Calculated properties

- triclinic PuSbO₄(OH)₂ (P1̄, No. 2): HSE06 calculated direct gap Eg^dir 2.66 eV
- rhombohedral Ag₃MnSc₃Se₈ (R3̄m, No. 166): HSE06 calculated direct gap Eg^dir 0.61 eV
- PdSe8Cl2 (Pbca): r²SCAN+rVV10 calculated direct gap Eg^dir 1.57 eV
- černýite (Cu₂CdSnS₄): r²SCAN calculated direct gap Eg^dir 0.28 eV [experiment: band gap 1.45 eV]
- monoclinic SrSnV₂O₈ (C2/c, No. 15): HSE06 calculated direct gap Eg^dir 5.09 eV, calculated E_gap with SO coupling 4.86 eV, calculated minimum direct band gap with spin-orbit coupling 5.09 eV
- orthorhombic-I HfO2 (Pbca): HSE06 calculated direct gap Eg^dir 6.13 eV, calculated E_gap with SO coupling 5.96 eV [experiment: HfO2 (phase not stated): smallest direct gap 5.9 eV, band gap 6.0 eV]
- tetragonal Mg₄MnTe₄Se (I4̄, No. 82): HSE06 calculated direct gap Eg^dir 3.20 eV
- monoclinic As₂O₃ (C2, No. 5): HSE06 calculated direct gap Eg^dir 5.01 eV, calculated E_gap with SO coupling 4.52 eV [experiment: As2O3 (monoclinic, P21/c): band gap 4.0 eV; As2O3 (phase not stated): band gap 4.0 eV]
- orthorhombic TaSbO₄ (Pnna, No. 52): GW (G0W0@r²SCAN) calculated direct gap Eg^dir 4.74 eV, quasiparticle residue at the top of the valence band 0.77, QP renormalization factor Z_CBM 0.81, calculated E_gap with SO coupling 4.59 eV, calculated minimum direct band gap with spin-orbit coupling 4.67 eV [experiment: TaSbO4 (phase not stated): band gap 3.7 eV (powder); TaSbO4 (Pna21): band gap 3.7 eV (powder, diffuse reflectance)]
- Ac2Si2Se7 (P21/c): HSE06 calculated direct gap Eg^dir 2.75 eV
- monoclinic C₁₀H₈N₂O₂ (Pc, No. 7): HSE06 calculated direct gap Eg^dir 4.07 eV, calculated E_gap with SO coupling 4.07 eV
- monoclinic Sr₂MgTeO₆ (C2/m, No. 12): r²SCANh calculated direct gap Eg^dir 4.59 eV, calculated E_gap with SO coupling 4.60 eV, crystallographic density Dx 5.70 g cm⁻³, energy relative to the most stable decomposition products -67 meV/atom